Simulation summary

r²SCAN+U gives SrCr2O4 (Pnma) a magnetic moment of 0.00 μB/atom.
SCAN+rVV10 gives FePt4Zn (P4/mmm) (biaxially strained by -1.5% in the (001) plane) a magnetic moment of 0.62 μB/atom.
DFT-r2SCAN gives RbCuHF6 (P1) a magnetic moment of 0.00 μB/atom.
r²SCAN+U gives CuCo2O3 (R3m) a magnetic moment of 0.00 μB/atom.
DFT-HSE06 gives ZrRuNiMg (F-43m) (at the lattice parameters of ZrRuNiIn) a magnetic moment of 0.01 μB/atom.
r²SCAN+U predicts that Sr2CrOsO6 (R-3) has a magnetic moment of 0.00 μB/atom. When it is measured, the saturation moment per atom is 0.022 μB (polycrystal, 4.5 K, vibrating-sample magnetometry up to 35 T).
r²SCAN+rVV10 gives NiCoMnS3 (P2_1/m) a magnetic moment of 0.00 μB/atom.
DFT-r2SCAN gives HoNiPb5 (Pmma) (remark: 4f moments left out) a magnetic moment of 0.00 μB/atom.
DFT-r2SCAN gives K2Co2PdSe4 (Fmmm) a magnetic moment of 0.00 μB/atom.
DFT-PBEsol gives Ni3GaGe2 (P6/mmm) a magnetic moment of 0.00 μB/atom.
DFT-r2SCAN gives Ba2ThTiO6 (R-3) a magnetic moment of 0.00 μB/atom.
DFT-r2SCAN gives LaB6 (Pm-3m) a magnetic moment of 0.00 μB/atom.
MVS predicts that Mn3Pt (Pm-3m) has a magnetic moment of 2.69 μB/atom.
WC gives Pu2Ir3Rh3B4 (P6/mmm) (1:1 superlattice) (remark: doubtful: differences from other cells or methods may come from unequal k-meshes, smearings or other settings) a magnetic moment of 0.88 μB/atom.
DFT-r2SCAN predicts that Eu2GeOsO8 (C2) has a magnetic moment of 1.17 μB/atom.
DFT-r2SCAN predicts that LaCoGe (P4/nmm) has a magnetic moment of 0.00 μB/atom.